{"formula": "Ba8CeSnIr4O24", "sg": "#166", "xc": "DFT (r2SCAN)", "bulk modulus [GPa]": 111}
{"formula": "LuAgSi", "sg": "#189", "xc": "DFT (r2SCAN)", "field gradient Vzz (Lu) [×10²¹ V/m²]": 6.99, "field gradient's asymmetry (Lu)": 0.75, "quadrupole coupling size (Lu) [MHz]": 590, "highest NQR line (Lu) [MHz]": 119, "field gradient Vzz (Ag) [×10²¹ V/m²]": -1.65, "field gradient's asymmetry (Ag)": 0.16}
{"formula": "AlSiAsSe", "sg": "#156", "case": "T/K = 300", "xc": "r²SCAN+rVV10", "frequency below which heat is carried (50%) [cm-1]": 69, "frequency below which heat is carried (90%) [cm-1]": 126}
{"formula": "MoSi2C3", "sg": "#156", "xc": "PET-OMat-S (machine-learned potential)", "lowest optical phonon at the zone centre (negative if imaginary) [cm⁻¹]": 123.2}
{"formula": "PdSiSeS2", "sg": "#12", "case": "T/K = 600", "xc": "r²SCAN+rVV10", "frequency below which heat is carried in 100 nm grains (50%) [cm-1]": 71, "frequency below which heat is carried in 100 nm grains (90%) [cm-1]": 182}
{"formula": "C17H13NO2", "sg": "P21", "xc": "r²SCAN+rVV10", "electron effective mass [m_e]": 2.90}
{"formula": "Tl3Cd2SbO6", "sg": "#12", "xc": "DFT (r2SCAN)", "volume [Å³/atom]": 15.7}
{"formula": "SnIrS3", "sg": "P21/m", "xc": "r²SCAN+rVV10", "remark": "metallic, and in good metals electrons carry most of the heat", "bulk over shear modulus": 1.89, "longitudinal sound speed [km/s]": 3.56, "transverse sound speed [km/s]": 1.98, "mean sound speed [km/s]": 2.21, "Debye temperature [K]": 241, "minimum lattice thermal conductivity [W/(m K)]": 0.57}
{"formula": "magnesium tetraboride (MgB4)", "sg": "#12", "xc": "hybrid DFT (HSE06)", "computed band gap [eV]": 0.00}
{"formula": "BaIr2B2", "sg": "#139", "xc": "DFT (r2SCAN)", "volume [Å³/atom]": 17.8}
{"formula": "SrAlGeF", "sg": "#129", "case": "mobile holes (h⁺)", "xc": "r²SCAN with spin–orbit coupling", "remark": "The undoped crystal's own electrons and holes change the coefficient by 10 μV/K or more up to 10²⁰ per cm³ at 300 K, up to 10²⁰ at 600 K and up to 10²¹ at 900 K, and the second set's often at heavier doping and lower temperature too. Those values hang on the overlap, and on giving electrons and holes the same relaxation time. r2SCAN can close a real gap. HSE06 gives these bands no gap", "highest power factor over relaxation time (300 K) [×10¹⁰ W/(m K² s)]": 19, "highest power factor over relaxation time (600 K) [×10¹⁰ W/(m K² s)]": 39, "highest power factor over relaxation time (900 K) [×10¹⁰ W/(m K² s)]": 54}
{"formula": "Ba3Al2As4", "sg": "Pnma", "case": "(011) surface, ending in Ba over As, from the bulk band edges", "xc": "r²SCAN+rVV10", "surface ionization energy [eV]": 2.95}
{"formula": "Na3Y2MnO6", "sg": "#12", "xc": "r²SCAN+U", "formation energy [eV/atom]": -2.70}
{"formula": "MgTaSb", "sg": "#129", "case": "at the lattice parameters of MgHfSb", "xc": "DFT (LDA)", "density of states within about 0.2 eV of the Fermi level [states/eV per atom]": 0.815}
{"formula": "YNi2AsN", "sg": "#63", "xc": "DFT (r2SCAN)", "field gradient Vzz (Y) [×10²¹ V/m²]": 13.2, "field gradient's asymmetry (Y)": 0.11, "field gradient Vzz (Ni) [×10²¹ V/m²]": -4.61, "field gradient's asymmetry (Ni)": 0.70, "quadrupole coupling size (Ni) [MHz]": 18.0, "highest NQR line (Ni) [MHz]": 9.73}
{"formula": "KFe2PdCl8", "sg": "C2/m", "xc": "r²SCAN+U+rVV10", "electron mass (along b) [m_e]": 3.9}
{"formula": "Ca4ZnGa2", "sg": "#166", "xc": "DFT (r2SCAN)", "site moments (Zn) [μB]": -0.04, "site moments (Ga) [μB]": 0.13}
{"formula": "BaMg5Ge2", "sg": "#71", "xc": "DFT (r2SCAN)", "elastic constant (C44) [GPa]": 29.1, "elastic constant (C55) [GPa]": 45.8, "elastic constant (C66) [GPa]": 35.0}
{"formula": "Ba5As2O2", "sg": "#46", "xc": "r²SCAN+rVV10 shifted to the HSE06 gap", "refractive index at 589 nm (along a)": 2.97, "refractive index at 589 nm (along b)": 3.45, "refractive index at 589 nm (along c)": 3.24}
{"formula": "magnesium aluminum oxide (MgAl2O4)", "sg": "#160", "measured": "MgAl2O4 (Fd-3m): bulk modulus 197.4 GPa (293 K, resonant sphere technique)", "xc": "DFT (r2SCAN)", "bulk modulus [GPa]": 200}
{"formula": "NaCdVO4", "sg": "#63", "measured": "volume 13.19 Å³/atom (diffraction)", "xc": "DFT (r2SCAN)", "volume [Å³/atom]": 13.4}
{"formula": "(132) MgAg7Zn4 surface", "sg": "#65", "xc": "DFT (r2SCAN)", "surface energy [J/m2]": 0.98}
{"formula": "Sc6Ru7Al16", "sg": "#225", "xc": "DFT (r2SCAN)", "formation energy [eV/atom]": -0.71}
{"formula": "Rb2ZnGeSe4", "sg": "#121", "xc": "r²SCAN+rVV10", "elastic constant (C11) [GPa]": 47.0, "elastic constant (C12) [GPa]": 15.2, "elastic constant (C13) [GPa]": 11.0, "elastic constant (C33) [GPa]": 87.3, "elastic constant (C44) [GPa]": 14.4, "elastic constant (C66) [GPa]": 11.0}
{"formula": "CaCl2·2H2O", "sg": "#60", "xc": "r²SCAN+rVV10", "remark": "without LO-TO splitting", "highest zone-center phonon [cm-1]": 3643}
{"formula": "(20-1) SrTi2O5 surface", "sg": "#5", "case": "outermost layer half a layer of Sr, subsurface O, from the bulk band edges", "xc": "DFT (r2SCAN)", "surface ionization energy [eV]": 5.15}
{"formula": "Co(NH3)2Cl2", "sg": "C2/m", "xc": "r²SCAN+U+rVV10", "remark": "without LO-TO splitting", "highest zone-center phonon [cm-1]": 3513}
{"formula": "TlCu3S2", "sg": "P-3m1", "case": "on the lattice of KCu3S2", "xc": "DFT (r2SCAN)", "mean distance to the nearest neighbour [Å]": 2.357, "mean distance from the Tl site to its 6 nearest neighbours [Å]": 3.313}
{"formula": "Sc2PtAl8", "sg": "#123", "xc": "DFT (r2SCAN)", "absorption of a small sphere in water (400 to 700 nm) [μm²/μm³]": 11, "absorption of a small sphere in water (700 to 1350 nm) [μm²/μm³]": 5.1}
{"formula": "NaCa2ReO6", "sg": "#14", "xc": "DFT (r2SCAN)", "r2SCAN gap without the coupling [eV]": 2.63}
{"formula": "(001) Ca3Zn2Si4 surface", "sg": "#12", "case": "slab thickness = 16.2 Å", "xc": "DFT (r2SCAN)", "surface energy [J/m2]": 1.11}
{"formula": "Mg8SeTe7", "sg": "#42", "xc": "MACE-MPA-0 (machine-learned potential)", "remark": "without LO-TO splitting", "highest zone-center phonon [cm-1]": 255}